{"formula": "BaNb2O6", "sg": "C2/m", "case": "-0.8% uniaxial strain along [001]", "xc": "r2SCAN meta-GGA", "computed minimum direct band gap [eV]": 4.042, "experiment": "unstrained BaNb2O6 (C2221): band gap 3.84 eV (powder, diffuse reflectance)"}